First-principles data

Al3 C3 Pr1 [#187] by DFT (r2SCAN) → density 4.65 g/cm³, energy above competing phases 6 meV/atom
SrTl(100) (Pm-3m)/VN(100) (Fm-3m) junction by r2SCAN+rVV10 → work of separation 1.33 J/m², shortest distance across 2.54 Å, contact potential -1.14 eV
Ag1 Rb1 Te2 Zn1 [#67] by r2SCAN+rVV10 → energy above hull 57 meV/atom, cohesive energy 2.75 eV/atom, density 5.25 g/cm³, formation energy with spin-orbit coupling -0.607 eV/atom
F1 Ir1 O15 Pt7 [#145] by B3LYP → formation energy -0.5 eV per atom
O49 W18 [#10] by r2SCAN+U → largest atomic moment 0.51 μB, magnetisation 0.00 T, size of the spin polarisation at Fermi level 0.00 %, lead of parallel spins over the best other order -9 meV per magnetic atom
Co1 Ru5 Ta2 [#139], 3 GPa by DFT (r2SCAN) (remark: without LO-TO splitting) → highest zone-center phonon 259 cm⁻¹
α-TiNBr by r2SCAN and r2SCAN+rVV10 → static dielectric constant 37
Nb1 S4 Se2 Ta2 [#156] by r2SCAN+rVV10 → calculated band gap 0.0 eV
Ni2 Pt1(0 0 1) slab [#12], terminated by Ni over Pt and, on the other side, terminated by Pt over Ni by DFT (r2SCAN) → mean surface energy 2.26 J/m², mean tensile surface stress averaged over directions 2.2 N/m
Mn1 O6 Se2 [#14], temperature: 300, grain: 50, mass of: O, mass: 32.0 by Boltzmann equation in the hybrid HSE06, with O's mass set to 32 (remark: without scattering by spins) → lattice thermal conductivity along b at 300 K by the Boltzmann equation in HSE06, with one element's mass changed 5.11 W/(m K), lattice thermal conductivity along c at 300 K by the Boltzmann equation in HSE06, with one element's mass changed 8.82 W/(m K), mean lattice thermal conductivity in grains of 50 nm at 300 K by the Boltzmann equation in HSE06, with one element's mass changed 4.31 W/(m K)
Ba3 S8 Ta2 [#10] by r2SCAN+SOC (remark: The undoped crystal's own electrons and holes change the coefficient by 10 μV/K or more up to 10¹⁸ per cm³ at 900 K, and the second set's often at heavier doping and lower temperature too. Those values hang on the gap, and on giving electrons and holes the same relaxation time. r2SCAN usually makes a gap too narrow. HSE06 gives these bands a gap of 1.36 eV) → undoped conductivity over relaxation time (best conducting, 600 K) 0.00069 ×10¹⁸ per Ω m s, undoped conductivity over relaxation time (best conducting, 900 K) 0.025 ×10¹⁸ per Ω m s, undoped conductivity over relaxation time (second, 600 K) 0.00041 ×10¹⁸ per Ω m s, undoped conductivity over relaxation time (second, 900 K) 0.013 ×10¹⁸ per Ω m s, undoped conductivity over relaxation time (third, 600 K) 0.00032 ×10¹⁸ per Ω m s, undoped conductivity over relaxation time (third, 900 K) 0.010 ×10¹⁸ per Ω m s
Hf2 Ir3 Zn2 [#12] by DFT (r2SCAN) → plasma frequency 3.89 eV, rms Fermi velocity 4.93 ×10⁵ m/s, resistivity times mean free path 17.4 ×10⁻¹⁶ Ω m², lowest plasma frequency 3.75 eV, highest plasma frequency 4.06 eV, resistivity times mean free path along best axis 15.6 ×10⁻¹⁶ Ω m²
Fe2PaWO8 [I-4m2] by r2SCAN+U → formation energy -2.3 eV per atom
Ba2 Ce1 S5 Zn1 [#36] by r2SCAN+rVV10 shifted to the HSE06 gap → refractive index at 589 nm (along a) 2.62, refractive index at 589 nm (along b) 2.65, refractive index at 589 nm (along c) 2.45
Ga4 La5 Mg1 [#123] by DFT (r2SCAN) → formation energy -0.5 eV per atom
stannite Cu2ZnSiS4 [#121], electron transport by r2SCAN+SOC → Seebeck coefficient at 600 K (doping 1e+18 per cm³) -413 μV/K, Seebeck coefficient at 600 K (doping 1e+19 per cm³) -224 μV/K, Seebeck coefficient at 600 K (doping 1e+20 per cm³) -103 μV/K
Ca1 Cl6 Na1 Np1 [#163] by r2SCAN+U → energy above hull 48 meV/atom, density 3.25 g/cm³
N-ended ε-Fe2N-structured Ta2N(11−21) with a Mo(110) overlayer by r2SCAN+rVV10 → work of separation 3.78 J/m², work of adhesion (at most twice the metal's surface energy) 3.78 J/m², contact angle 83 degrees, spacing 1.47 Å
Ca1 Zn3 [#62] by DFT (r2SCAN) → wavelength (dip in reflectance) 410 nm, reflectance (dip in reflectance) 59 %
ordered Si0.5Ge0.375Sn0.125 [#160] by DFT (PBEsol) → lowest optical phonon at the zone centre (negative if imaginary) 46.28 cm⁻¹
LaIrAs [P63/mmc] by DFT (r2SCAN) → volume 22 Å³ per atom
Cu1 Fe1 Ni2 [#139] by DFT (r2SCAN) → log moment slope with log volume 0.42, hydrostatic bulk modulus 196 GPa
Al4 As2 P1 Sb1 [#115] by r2SCAN-L (remark: doubtful) → hole mass (harmonic mean over directions) 0.295 m_e
M-SmTaO4 by DFT (r2SCAN) (remark: 4f levels left out) → energy above hull 0.0 meV/atom, density 8.51 g/cm³, formation energy with spin-orbit coupling -3.515 eV/atom; vs experiment: density 8.55 g/cm³ (X-ray diffraction)
Au1 Rb1 S2 [#127] by hybrid DFT (HSE06) → calculated smallest direct gap 2.590 eV
Fe1 H6 Na1 Sr1 [#216] by DFT (r2SCAN) → energy above hull 29 meV/atom, cohesive energy 2.75 eV/atom, density 2.93 g/cm³
Mo4 Ta1 Ti2 W2 [#12] by DFT (r2SCAN) → mean Bader basin volume (Ti) 10.3 Å³, mean Bader basin volume (Ta) 15.1 Å³, mean Bader basin volume (W) 18.7 Å³, mean Bader basin volume (Mo) 17.7 Å³
Ta2 W1 [#164] by DFT (r2SCAN) → states at the Fermi level per eV per atom of its element (Ta 5d) 0.97, states at the Fermi level per eV per atom of its element (W 5d) 0.51
BaS [Pm-3m] by DFT (r2SCAN) → volume 28 Å³ per atom; vs experiment: BaS (Fm-3m): volume 32.58 Å³/atom (diffraction)
Ca3CdBr8 [R-3m] by r2SCAN+rVV10 → calculated band gap 3.6 eV
sulvanite-type Cu3TaSe4, 600 K by DFT (r2SCAN) → median free path (heat carriers) 68 nm, median speed (heat carriers) 1.8 km/s, median lifetime (heat carriers) 35 ps
β-(AlxGa1−x)2O3 (x = 0.25)/β-Al0.25In0.25Ga1.5O3 heterostructure grown on β-Al0.5Ga1.5O3(−201) by a dielectric-dependent hybrid+SOC → electron barrier from the first layer into the second -0.296 eV, calculated first layer's gap 5.554 eV, calculated second layer's gap 5.115 eV